Calculated properties

1. UTa<sub>3</sub>C<sub>2</sub>N<sub>2</sub> (space group P-6m2): DFT-r2SCAN energy above competing phases 48 meV/atom, states at Fermi level 0.15 per eV per atom
2. SnGe<sub>2</sub>O<sub>6</sub> (space group P-31m): DFT-r2SCAN volume 10.1 Å³/atom
3. Ni3Si7P10 (space group C222): DFT-r2SCAN volume 17.3 Å³/atom
4. CsSrI<sub>3</sub> (cesium strontium iodide) (space group Cmcm): DFT-PBE volume 50.2 Å³/atom
5. half-Heusler TiPtSn: DFT-PBEsol density 10.30 g/cm³, mean distance to the nearest neighbour 2.665 Å, lattice constant a 6.155 Å, mean distance from the Sn site to its 4 nearest neighbours 2.665 Å; vs experiment: a = 6.16 Å (diffraction)
6. YNiTe<sub>4</sub> (space group P4/nmm): r2SCAN+rVV10 share of sunlight that a flat surface absorbs 44 %, plasmonic quality −ε1/ε2 at 633 nm 0.45, reflectance at 633 nm 51 %
7. Heusler Fe<sub>2</sub>MnGe: DFT-r2SCAN density 8.18 g/cm³, energy above competing phases 132 meV/atom, cohesive energy 4.10 eV/atom, states at Fermi level 0.58 per eV per atom
8. cubic BAs (space group F-43m), at 7.5 GPa: revPBE mean electron mass 0.29 m_e
9. Hg<sub>4</sub>SeTe<sub>3</sub> (space group P-4m2): DFT-PBEsol shear modulus (Hill average) 13.82 GPa, Young's modulus (Hill average) 37.53 GPa, elastic constant C11 67.84 GPa, elastic constant C12 26.15 GPa, elastic constant C13 38.63 GPa, elastic constant C33 53.44 GPa
10. ThSiO4 (space group I41/amd): r2SCAN+U+rVV10 density 6.70 g/cm³; vs experiment: density 6.696 g/cm³ (thorite, zircon type, from X-ray cell)
11. HgZn3Se4 (space group Pmm2): r2SCAN+rVV10 mean electron mass 0.10 m_e
12. K<sub>3</sub>B<sub>6</sub>O<sub>10</sub>Cl (KBOC) (space group R3m): DFT-r2SCAN net moment 0.00 μB/atom